Within GW (G0W0@PBE), HfPdPb (F-43m) (keeping the HfPdSn lattice) is found to have a theoretical minimum vertical band gap of 1.492 eV.

Within HSE06@PBE, MgZn5S4Te2 (P3m1) ((0001) in-plane biaxial strain of +4.5%, no out-of-plane cell relaxation) is found to have a theoretical minimum vertical band gap of 1.106 eV.

Within GW (G0W0@PBE), CdMg2N2 (P-3m1) is found to have a theoretical minimum vertical band gap of 1.341 eV.

As measured, unstrained AlAs (zincblende, F-43m) has a smallest direct gap of 3.0 eV. zinc-blende AlAs (F-43m) (+1.6% biaxial strain in the (111) plane) was studied in GW (G0W0@PBE), where its theoretical minimum vertical band gap equals 2.576 eV.

Experimentally, SiO2 (P42/mnm) has an optical gap of 8.75 eV (single crystal, 290 K, optical absorption threshold). stishovite (silicon dioxide) (P4_2/mnm) was studied in LAK, where its theoretical minimum vertical band gap equals 6.778 eV.

Experimentally, bulk YNbO4 (monoclinic fergusonite, C2/c) has a band gap of 4.55 eV (powder, UV-vis diffuse reflectance). a monoclinic yttrium niobate(010) slab (16.4 Å thick film) was studied in HSE06@PBE, where its theoretical minimum vertical band gap equals 5.499 eV.

ZrS2 (P-3m1) (-0.75% biaxial strain in the (0001) plane) was studied in HSE06@PBE, where its theoretical minimum vertical band gap equals 2.534 eV.

TiMoN2O2 (C2/m) (+1% biaxial strain parallel to (010)) was studied in LDA, where its theoretical minimum vertical band gap equals 1.562 eV.

In the lab, SnO2 (rutile, P42/mnm) at ambient pressure shows a band gap of 3.5 eV. Within vdW-DF-cx, rutile stannic oxide (P4_2/mnm) (1.5 GPa) is found to have a theoretical minimum vertical band gap of 0.317 eV.

Within rev-vdW-DF2, Ga2AlB3N6 (R3) (at 1.5 GPa) is found to have a theoretical minimum vertical band gap of 1.913 eV.

CsBiSe2 (R-3m) (keeping the TlBiSe2 lattice) was studied in LDA, where its theoretical minimum vertical band gap equals 0.986 eV.

Within PW91, ordered Sc0.5Al0.5N (P3m1) ((0001) in-plane biaxial strain of +2.4%, no out-of-plane cell relaxation) is found to have a theoretical minimum vertical band gap of 3.011 eV.

As measured, CuBr (F-43m) has a band gap of 3.08 eV. γ-CuBr (F-43m) was studied in r2SCAN, where its theoretical minimum vertical band gap equals 0.853 eV.

In the lab, In0.5Ga0.5N (alloy, wurtzite, P63mc) shows a band gap of 1.75 eV (film, 295 K, optical absorption). ordered In0.5Ga0.5N (P3m1) (under uniaxial strain of -1.5% in the [11-20] direction) was studied in LAK, where its theoretical minimum vertical band gap equals 0.969 eV.

BaPbZr2O6 (Pmm2) ((001) in-plane biaxial strain of +3%, no out-of-plane cell relaxation) was studied in HSE06@PBE, where its theoretical minimum vertical band gap equals 4.598 eV.

Within HSE06, GeSn4S2Te3 (I4mm) (at 1 GPa) is found to have a theoretical minimum vertical band gap of 0.306 eV.

As measured, unstrained AlSb (F-43m) has a smallest direct gap of 2.22 eV (300 K). AlSb (F-43m) (+1.5% biaxial strain in the (001) plane) was studied in PBE0@PBE, where its theoretical minimum vertical band gap equals 2.840 eV.

Measurements on ZnSe (F-43m) find a band gap of 2.7 eV (p-type). Within r2SCAN, zinc(II) selenide (P4/nmm) is found to have a theoretical minimum vertical band gap of 2.091 eV.

In the lab, unstrained MgO (rock-salt, Fm-3m) shows a band gap of 8.0 eV (approximate value). B4 magnesia (under uniaxial strain of +2.4% in the [0001] direction) was studied in GW (G0W0@PBE), where its theoretical minimum vertical band gap equals 5.731 eV.

Within HSE06@PBE, Zr3SiO8 (Immm) (keeping the Sn3SiO8 lattice) is found to have a theoretical minimum vertical band gap of 4.527 eV.

Experiment gives unstrained ZnS (4H, P63mc) a band gap of 3.85 eV. Within GLLB-SC, 4H-ZnS (P63mc) (-4.5% biaxial strain in the (0001) plane) is found to have a theoretical minimum vertical band gap of 3.412 eV.

omeiite (OsAs2) (Pnnm) was studied in GLLB-SC, where its theoretical minimum vertical band gap equals 1.472 eV.

GaBP2 (P3m1) was studied in GW (G0W0@PBE), where its theoretical minimum vertical band gap equals 1.791 eV.

Within GW (G0W0@PBE), zinc silicon nitride (P3m1) (+2% biaxial strain parallel to (10-10)) is found to have a theoretical minimum vertical band gap of 1.796 eV.